DFT results

## K2LiCrH6 [P-3m1]
r²SCAN results
convex hull distance ΔE$_{hull}$: 0.0 meV/atom
energy of cohesion: 2.41 eV atom⁻¹
density: 1.70 g/cm3

## orthorhombic Au$_{2}$BaSe$_{4}$Si [I222], T = 600 K
r²SCAN+rVV10 results
cubic force at classical thermal amplitudes (% of harmonic): 29
percentage contribution of four-phonon processes to the scattering of heat-carrying phonons: 24
percentage of lattice thermal conductivity from wave-like tunnelling: 21

## monoclinic Hf$_{2}$O$_{8}$TiZr [Pm], +3% [001] uniaxial strain
PBEsol results
unit cell dimension a: 6.212 Å
length of lattice vector b: 3.909 Å
c lattice constant: 9.716 Å
density: 4.392 g/cm3
mean nearest-neighbour distance: 1.932 Å
smallest first-neighbour distance of titanium: 1.799 Å

## rhombohedral Ba$_{2}$PdTe [R$\bar{3}$m]
r²SCAN results
electron effective mass m*: 0.29 m0

## hexagonal Na3Bi [P63/mmc], holes
r²SCAN + spin-orbit coupling results
remark: The undoped crystal's own electrons and holes change the coefficient by 10 μV/K or more up to 10¹⁹ per cm³ at 300 K, up to 10²⁰ at 600 K and up to 10²⁰ at 900 K, and the second set's often at heavier doping and lower temperature too. Those values, of which some even have their sign reversed, hang on the gap, and on giving electrons and holes the same relaxation time. r2SCAN can close a real gap
Seebeck coefficient S at T = 600 K and doping concentration 1e+18 cm⁻³: -45 μV K⁻¹
Seebeck coefficient S at T = 600 K and doping concentration 1e+19 cm⁻³: 37 μV K⁻¹
Seebeck coefficient S at T = 600 K and doping concentration 1e+20 cm⁻³: 172 μV K⁻¹
Seebeck coefficient S at T = 600 K and doping concentration 1e+21 cm⁻³: 83 μV K⁻¹

## cubic Ba$_{2}$CoO$_{6}$U [Fm$\bar{3}$m]
HSE06 results
remark: doubtful
N(E) within ~0.2 eV of E$_{F}$: 0.469 states/eV per atom
electron spin polarization in an energy window around E$_{F}$: -100 %

## BiGaSe3 [P21/m]
HSE06 results
calculated band gap E$_{g}$: 1.0 eV

## cubic PtRh$_{7}$ [Fm$\bar{3}$m]
r²SCAN results
stiffness coefficient c$_{11}$: 438 GPa
stiffness coefficient c$_{12}$: 205 GPa
stiffness coefficient c$_{44}$: 184 GPa

## Pa$\bar{3}$ MgSe$_{2}$(110)/Im$\bar{3}$ CoSb$_{3}$(110) interface
r²SCAN+rVV10 results
shortest interfacial contact distance: 2.33 Å

## trigonal CoPtRh [P3m1]
r²SCAN results
remark: the magnetic order is undecided
maximum on-site magnetic moment: 2.22 μ_B
magnetization: 0.00 T
Fermi-level spin polarization magnitude: 0.00 %
min(E$_{non}$-FM) − E$_{FM}$: -3 meV per magnetic atom

## orthorhombic CdCl$_{5}$K$_{2}$Tl [Immm]
r²SCAN shifted to the HSE06 gap + spin-orbit coupling results
direct absorption edge (α = 1 μm⁻¹): 4.90 eV
calculated E$_{onset}$ − E$_{g}$: 0.12 eV
direct absorption edge (α = 10 μm⁻¹): 5.31 eV
direct optical absorption coefficient α at λ = 589 nm: 0.00 per μm
ideal solar cell efficiency η (thickness L = 0.5 μm, direct absorption): 0.0 %

## La3Cu2Ag4 [C2/m]
r²SCAN results
unscreened intraband plasma energy: 4.53 eV
smallest principal Drude plasma energy ħω_p: 3.80 eV
position of the lowest plasmon resonance: 10.81 eV
quasi-static Q$_{LSPR}$ (−ε$_{1}$/ε$_{2}$) at 633 nm: 1.3
α$_{s}$ (opaque sample): 32 %
T$_{vis}$ of a 10 nm film: 45 %

## cubic AsIn [F$\bar{4}$3m]
revPBE results
isotropic shear modulus: 24.7 GPa
tensile modulus (isotropic): 62.7 GPa
isotropic transverse contraction ratio: 0.267
c$_{11}$: 66.7 GPa
c$_{12}$: 33.8 GPa
c$_{13}$: 33.8 GPa
experiment: shear modulus = 29.5 GPa (isotropic average of measured elastic constants), Young's modulus = 76 GPa (polycrystal), Poisson's ratio = 0.3, C11 = 83.3 GPa, C12 = 45.29 GPa (300 K)

## trigonal CdHgTe$_{2}$ [P3m1]
rVV10 results
lowest optical-branch frequency at the BZ center (negative for an imaginary mode): -40.13 cm⁻¹

## RaSrCaSeO6 [F-43m]
r²SCAN results
energy offset between the first and second valence bands: 0.00 eV

## tetradymite-type Sb2Te2Se [R-3m]
r²SCAN0 results
calculated minimum direct energy gap: 1.16 eV
experiment: band gap = 0.34 eV (296 K, optical transmission)